[experimental] UGe3 (Pm-3m, 4 atoms per cell): cell volume V = 74.41 Å³
[experimental] Al2SiO5 (Pnnm, 32 atoms per cell, diffraction): cell volume V = 340.9 Å³